Computed values

At the DFT (r2SCAN) level, MgCd4ZnTe6 (Cm) shows a calculated Eg^dir of 1.435 eV. According to DFT (r2SCAN), Sc3InGa2N6 (P3m1) has a calculated Eg^dir of 1.635 eV. At the hybrid DFT (HSE06) level, WMoSi4 (P2) shows a calculated Eg^dir of 1.005 eV. At the GW (G₀W₀@PBEsol) level, Al2AsSb (P-4m2, no. 115) (pressure: 3 GPa) shows a calculated Eg^dir of 1.250 eV. According to r2SCAN+D4, tricalcium diantimonide (Ca3Sb2) (P-3m1, no. 164) has a calculated Eg^dir of 1.304 eV. According to hybrid DFT (HSE06), a two-dimensional structure of carborundum (SiC) (P-6m2, no. 187) (thickness of 2 layers) has a calculated Eg^dir of 2.893 eV. When bulk SiC (3C, F-43m) is measured, the smallest direct gap is 6.0 eV (298 K). According to hybrid DFT (HSE06), c-boron monophosphide (-3% axial strain along [111] at fixed cross-section) has a calculated Eg^dir of 4.062 eV. As measured, BP (F-43m) has a smallest direct gap of 4.25 eV (film, photo- and electroreflectance). According to GW (G₀W₀@PBE), InAl2N3 (P3m1, no. 156) has a calculated Eg^dir of 2.243 eV.